Formula; Space group; System; Theory; Remark; Result
beta-CuI; P-3m1; atomically thin sheet, 2-layer; r²SCAN+D3(BJ); -; hole mass (harmonic mean over directions) 0.568 m_e
MgPd3In3; R-3m; -; r²SCAN; -; "width of hyperbolic range 0.00 eV; mean interband ε2 from 800 to 2500 nm 14"
double perovskite Ca2NiOsO6; -; -; r²SCAN+U; -; "states at the Fermi level per eV per atom of its element (Ca 3d) 0.031; states at the Fermi level per eV per atom of its element (Ni 3d) 0.059; states at the Fermi level per eV per atom of its element (Os 5d) 1.08; states at the Fermi level per eV per atom of its element (O 2p) 0.19"
Y3RhIr2Ga2Sn; Amm2; -; r²SCAN; -; "absorption of a small sphere in water (400 to 700 nm) 15 μm²/μm³; absorption of a small sphere in water (700 to 1350 nm) 6.0 μm²/μm³"
Mn2FeSbO6; P2_1/c; -; r²SCAN+U; -; calculated least direct gap 1.86 eV
La2CoPtO6; R-3; -; r²SCAN+U; -; calculated band gap 2.29 eV
SrGa2As2O7; R32; -; r²SCAN; -; "strongest Raman line 627 cm-1; strongest Raman line percent of area 30; strongest Raman line efficiency 77 ×10⁻⁹ per cm per sr; total Raman efficiency 260 ×10⁻⁹ per cm per sr; mean electronic permittivity 3.07"
MnWF6; R-3; -; r²SCAN+U; -; electron mass (along c) 12 m_e
Ga2SbSe2; R-3m; -; r²SCAN+D4; -; "shear modulus 16 GPa; Young's modulus 39 GPa"
Bi3FeO6; Cmc2_1; -; r²SCAN+U; -; formation energy -1.39 eV per atom
MnPdGe; Pnma; -; r²SCAN; -; mean energy of a set of vacancies 0.85 eV
InGeP; P3m1; +0.75% biaxial strain in the (0001) plane; SG4; -; "energy relative to the unstrained cell 1.047 meV/atom; mean in-plane stress, positive in tension 0.994 GPa"
LuY3O6; C2; V_Lu center, 2a site (0, 0.5, 0), most favorable growth conditions for the defect; r²SCAN with HSE06 band edges; -; formation energy with Fermi level in mid gap 2.66 eV
Ca2Zn16Al; R3m; -; r²SCAN; -; "unscreened plasma energy of free electrons 4.49 eV; least unscreened plasma energy over polarisations 4.16 eV; lowest plasmon 12.01 eV; plasmonic quality −ε1/ε2 at 633 nm 0.20; sunlight absorbed by an opaque piece 28 %; daylight through a 10 nm film 11 %"
AgPtCuAl; Pmmm; -; HSE; -; "transverse speed of sound in a polycrystal 1.932 km/s; elastic Debye temperature 265.6 K"
Cu2HgSiS4(010) with a NiAl(110) overlayer; -; -; r²SCAN+rVV10; this method failed a lab check: work of separation; work of separation 1.09 J/m²
ScZrCu4Ga2; P-6m2; -; r²SCAN; -; "electrons per atom (filled shells, Ga 4s) 1.3; band centre from the Fermi level (filled shells, Ga 4s) -7.00 eV; electrons per atom (filled shells, Ga 4p) 2.8; band centre from the Fermi level (filled shells, Ga 4p) -2.97 eV"
NdNiSn; Pnma; -; r²SCAN; -; "interband ε2 (3 eV) 14; interband ε2 (5 eV) 9.5"
Ba4ScIr3O12; R-3m; -; r²SCAN; -; "states at the Fermi level per eV per atom of its element (Ba 5d) 0.067; states at the Fermi level per eV per atom of its element (Sc 3d) 0.046; states at the Fermi level per eV per atom of its element (Ir 5d) 1.28; states at the Fermi level per eV per atom of its element (O 2p) 0.28"
MnZnTi2O6; R3; -; HISS; -; "calculated widest gap near the Fermi level 3.968 eV; calculated gap between filled and empty levels 3.968 eV; largest spin moment on one atom 4.365 μB"
MgFeNpO6; P-31c; -; r²SCAN+U; -; magnetic moment 0.00 μB per atom
Cs2PdI2Cl4; I4/mmm; -; r²SCAN and r²SCAN+rVV10; -; static dielectric constant 17.8
MgLa2Te4; R-3m; -; r²SCAN+D3(BJ); -; calculated band gap 1.65 eV
beta-Ca2SiO4; P21/c; -; r²SCAN; -; "bulk over shear modulus 1.93; longitudinal sound speed 7.44 km/s; transverse sound speed 4.12 km/s; mean sound speed 4.59 km/s; Debye temperature 593 K; minimum lattice thermal conductivity 1.6 W/(m K)"
BeB2C2; Pmmn; -; r²SCAN; -; "highest phonon frequency 1349 cm-1; highest longitudinal phonon frequency at gamma 1349 cm-1; mean phonon frequency 733 cm-1; Debye temperature of the mean phonon frequency 1406 K; widest phonon gap 0 cm-1; zero point energy 136.3 meV/atom"
BP0.369As0.631; F-43m; random solid solution; HSE; -; "calculated band gap with spin-orbit coupling 1.81 eV; calculated gap bowing 0.11 eV"
Sr3LaAl8; R3m; -; r²SCAN; -; resistivity times mean free path along worst axis 22.8 ×10⁻¹⁶ Ω m²
Ti3Hg3B4; P-3m1; -; r²SCAN; -; magnetic moment 0.00 μB per atom
CdPo; F-43m; (110) slab, 14.2 Å thick layer; HSE; -; calculated band gap 1.03 eV
Na4SrCl6; Cmcm; -; r²SCAN; -; "energy above hull 15 meV/atom; cohesive energy 3.55 eV/atom; density 2.50 g/cm³"
Ca3Pt2In3; P-62m; -; r²SCAN; -; formation energy -0.76 eV per atom
Ca3MgTe4; Cmmm; -; an estimate of Ce³⁺'s light (r²SCAN+U ΔSCF and a learned potential's force constants); -; "estimated Stokes shift of Ce³⁺ 0.14 eV; estimated width of each of Ce³⁺'s two emission bands at 300 K 142 meV"